DFT results

Ho2OSeF2 [No. 176]; r2SCAN meta-GGA; electrons per atom (filled shells, Ho 5d) 1.3; band centre from the valence band top (filled shells, Ho 5d) -4.02 eV; electrons per atom (filled shells, O 2p) 4.9; band centre from the valence band top (filled shells, O 2p) -3.05 eV; electrons per atom (filled shells, Se 4p) 4.7; band centre from the valence band top (filled shells, Se 4p) -1.37 eV
AsO2 [No. 2]; r2SCAN+rVV10; calculated band gap 3.7 eV
In2MoWN6 [No. 146]; r2SCAN+rVV10; hole mass (harmonic mean over directions) 0.921 m_e; median energy of the optical transitions 4.109 eV
Ba5ZrN4F2 [Amm2], holes; HSE06+SOC; Seebeck coefficient at 300 K (doping 1e+18 per cm³) 578 μV/K; Seebeck coefficient at 300 K (doping 1e+19 per cm³) 380 μV/K; Seebeck coefficient at 300 K (doping 1e+20 per cm³) 183 μV/K; Seebeck coefficient at 300 K (doping 1e+21 per cm³) 60 μV/K
PtZr6N4 [No. 63]; r2SCAN meta-GGA; reflectance (450 nm) 50 %; reflectance (550 nm) 57 %; reflectance (633 nm) 62 %; reflectance (650 nm) 62 %
farringtonite-type Co3(PO4)2 [P21/c]; r2SCAN+U; shear modulus 34.8 GPa; Young's modulus 92.2 GPa; Poisson ratio 0.32; density 3.80 g/cm³; hydrostatic bulk modulus 80.8 GPa; universal anisotropy index 0.52 [measured: density = 3.8 g/cm³ (monoclinic), bulk modulus = 75 GPa (farringtonite-type monoclinic, 300 K, high-pressure powder XRD)]
Sc4PtAl3 [No. 123]; r2SCAN meta-GGA; unscreened plasma energy of free electrons 3.35 eV; least unscreened plasma energy over polarisations 2.49 eV; lowest plasmon 14.08 eV; plasmonic quality −ε1/ε2 at 633 nm 0.15; sunlight absorbed by an opaque piece 43 %; daylight through a 10 nm film 22 %
CsCuOsBr6 [No. 149]; r2SCAN+rVV10; magnetic moment 0.2 μB/atom
K3Ho(PO4)2 [P21/m]; r2SCAN meta-GGA; bulk modulus 62 GPa
Ca2LaPaN4 [P2/m]; r2SCAN shifted to the HSE06 gap; refractive index at 589 nm (perpendicular to the bc plane) 2.64; refractive index at 589 nm (along b) 2.86; refractive index at 589 nm (along c) 2.87
Ba4SrAu2O8 [No. 139]; r2SCAN meta-GGA; elastic constant (C11) 121 GPa; elastic constant (C12) 106 GPa; elastic constant (C13) 43.5 GPa; elastic constant (C33) 171 GPa; elastic constant (C44) 30.1 GPa; elastic constant (C66) 67.3 GPa
ScZr2Rh4Zn [No. 166], biaxially strained by -1.5% in the (11-20) plane; GGA-PBEsol; volume 16 Å³/atom
Rb2PbGeO4 [No. 59]; r2SCAN shifted to the HSE06 gap; refractive index at 589 nm (along a) 1.88; refractive index at 589 nm (along b) 1.93; refractive index at 589 nm (along c) 1.87
BaSrInGa [Amm2]; r2SCAN meta-GGA; electrons per atom (filled shells, Ba 5p) 6.0; band centre from the Fermi level (filled shells, Ba 5p) -13.96 eV; electrons per atom (filled shells, In 5s) 1.4; band centre from the Fermi level (filled shells, In 5s) -5.13 eV; electrons per atom (filled shells, In 5p) 2.7; band centre from the Fermi level (filled shells, In 5p) -1.40 eV
Rb2TiI4Cl2 [No. 12]; r2SCAN+rVV10; electrons per atom (filled shells, Cl 3p) 5.5; band centre from the valence band top (filled shells, Cl 3p) -2.82 eV
R-3m Y2C(0001) on Fm-3m PbSe(100); r2SCAN+rVV10 (remark: this method failed a lab check: work of separation); work of separation 2.16 J/m²
RbCd(NO2)3 [No. 146]; r2SCAN meta-GGA; static dielectric constant 6
cubic VIr3(110) grown on orthorhombic calcium titanate (100); r2SCAN+rVV10; shortest distance across 1.76 Å; interface dipole 0.12 eV
K3Mo4O13F·3H2O [No. 2]; r2SCAN+SOC; valence spin splitting 0.00 meV; valence spin splitting coefficient α 0.00 eV Å; conduction spin splitting 0.00 meV; conduction spin splitting coefficient α 0.00 eV Å
SrZn4 [No. 139]; r2SCAN meta-GGA; colour CIELAB (L*) 87; colour CIELAB (a*) -3; colour CIELAB (b*) 0.00; colour CIELAB (C*) 3
Y3AgCd3Ga2 [P-62m]; r2SCAN meta-GGA; mean Bader charge (Y) 1.61 e; mean Bader charge (Ag) -0.89 e; mean Bader charge (Cd) -0.42 e; mean Bader charge (Ga) -1.34 e
BaMnO(BO3) [No. 62]; r2SCAN+U; site moments (Mn) 3.29 μB
amorphous Sn–In–Ga–O (22.1 at.% Sn, 7.5 at.% In, 6 at.% Ga and 64.4 at.% O); r2SCAN+rVV10 (remark: a learned potential made the glass); electronic dielectric constant 4.29; static dielectric constant 15.3
BaSO4 [Pnma], at 300 K; r2SCAN meta-GGA; isochoric heat capacity 1.93 MJ/(m³ K)